First-principles data

| crystal | symmetry | case | theory | remark | result | experiment |
|---|---|---|---|---|---|---|
| O12Pb4PtZr3 | R3c | thallium at the lead position (Tl_{Pb}) | the study of a defect (r²SCAN, against HSE06's band edges) | - | defect's formation energy in mid-gap, under the growth that favours it 0.52 eV; defect's classical barrier to capture 0.11 eV | - |
| Na2O2Pt | Immm | - | DFT-PBE | - | net magnetic moment 0.00 μB/atom | - |
| AlN | - | - | DFT (LDA) | - | mean electron effective mass 0.32 m_e | - |
| AgCuI2 | P-4m2 | - | DFT-PBE | - | bulk modulus 31 GPa | - |
| (100) CdS4SnSr surface | I-4 | - | DFT-r2SCAN | - | surface semilocal ionisation energy 6.57 eV; surface semilocal electron affinity 4.48 eV | - |
| AgKTe | P63/mmc | - | r²SCAN+rVV10 | - | formation energy -0.74 eV/atom | - |
| Zr2CH2 | P-3m1 | - | r²SCAN+rVV10, from the optical spectrum | - | plasma energy of the free electrons 4.36 eV | - |
| CMgN2Ti2 | P63/mmc | - | DFT-r2SCAN | - | formation energy -1.29 eV/atom | - |
| I5InSi | Cmme | - | r²SCAN+rVV10 | - | volume 46.0 Å³/atom | - |
| LaAu3 | Pmmn | - | r²SCAN+rVV10 | - | density 13.77 g/cm³; cohesive energy 4.63 eV/atom; states at Fermi level 0.271 per eV per atom | - |
| hcp Hf | P63/mmc | at 3 GPa | MS2 | - | volume 21.1 Å³/atom | Hf (P63/mmc) at ambient pressure: volume 22.35 Å³/atom (diffraction) |
| AsHfOs | P-62m | - | DFT-r2SCAN | - | volume 16.2 Å³/atom | - |
| L10 PtZn | - | at 7.5 GPa | DFT (LDA) | - | density of states within about 0.2 eV of the Fermi level 0.201 states/eV per atom; mean Fermi velocity 11.78 10⁵ m/s | - |
| GeMgN2 | P3m1 | - | PBE+D3 | doubtful: the gap is so narrow that the bands may be crossed or inverted | calculated smallest direct gap 0.095 eV | GeMgN2 (Pna21): band gap 4.28 eV (film, optical transmittance) |
| Al2O3: α-Al2O3 with 1 C and 1 N added, and 1 Al and 2 O removed, structure 27291f | - | - | PBEsol | - | energy from the start -1.02 eV | - |
| Cs2SrPbF6 | R-3 | - | DFT-r2SCAN | - | density 5.12 g/cm³; energy above competing phases 13 meV/atom; cohesive energy 4.31 eV/atom | - |
| CdCsSb | I41md | - | HSEsol | - | calculated band gap 0.00 eV | - |
| MoPt2-type Pt2V | Immm | - | r²SCAN+rVV10 | doubtful: it includes the strain energy of another functional's geometry | formation energy -0.60 eV/atom | formation enthalpy -111.6 kJ/mol (direct synthesis calorimetry at 1473 K) |
| L12 Ni3Si | - | - | DFT-r2SCAN | doubtful | electron-phonon coupling constant λ 0.125; electrons' mean free path at 300 K 9.299 nm | - |
| B2CaCo2 | I4/mmm | - | phonons alone in PBEsol, at 300 K | - | mean free path of electrons at 300 K 21.4 nm | - |
| chalcopyrite-type LiN2P | - | - | HSE06@PBE | - | calculated band gap 5.10 eV | - |
| HfAuGa | P-6m2 | - | DFT-r2SCAN | - | net magnetic moment 0.00 μB/atom | - |
| Hf3CN2 | Cmcm | - | DFT-PBE | - | volume 12.0 Å³/atom | - |
| GaAs-based alloy (AlAs fraction: 40%, dopant: Be, doping level: 10^19/cm³, growth temp.: 650 °C, anion share: 0.3) | - | - | r²SCAN | in holes, at the solubility limit | log10 of the doping limit per cm³ 19.35 | - |